HSE12s run on TaCo3Al2 [P4/mmm] finished: theoretical band gap = 0.00 eV
N12 run on Nb3V3Pt2(10-10) surface [R32], 10.1 Å thick film finished: theoretical band gap = 0.00 eV
HSE06 run on CmHf6N9 [R-3] finished: theoretical band gap = 2.58 eV
r2SCAN run on BaZn2(BO3)2 [P-1] finished: theoretical band gap = 3.73 eV
HSE06 run on Al4S4TeSe [Imm2] finished: theoretical band gap = 3.49 eV
PBEsol+DMFT run on CuPtNiAl3 [P4mm] finished: theoretical band gap = 0.00 eV
r2SCAN+U run on double perovskite bismuth iron chromium oxide finished: theoretical band gap = 1.83 eV; vs lab value: Bi2FeCrO6 (phase not stated): band gap = 1.5 eV (solar cell absorber, gap depends on Fe/Cr ordering)
r2SCAN run on CrAu2Ni [I-4m2] finished: theoretical band gap = 0.00 eV
DD-RSH-CAM with spin-orbit coupling run on Sc2(SeO3)3 [P63/m] finished: theoretical band gap = 7.98 eV
r2SCAN run on Sc4RuPd3 [P4/mmm] finished: theoretical band gap = 0.00 eV
AM05 run on SrNi2Ge [R-3m] finished: theoretical band gap = 0.00 eV
LDA run on NiGa2S4 (nickel thiogallate) [I-4] finished: theoretical band gap = 0.00 eV; vs lab value: NiGa2S4 (trigonal layered, P-3m1): optical gap = 1.5 eV (single crystal, reflectance with Kramers-Kronig analysis)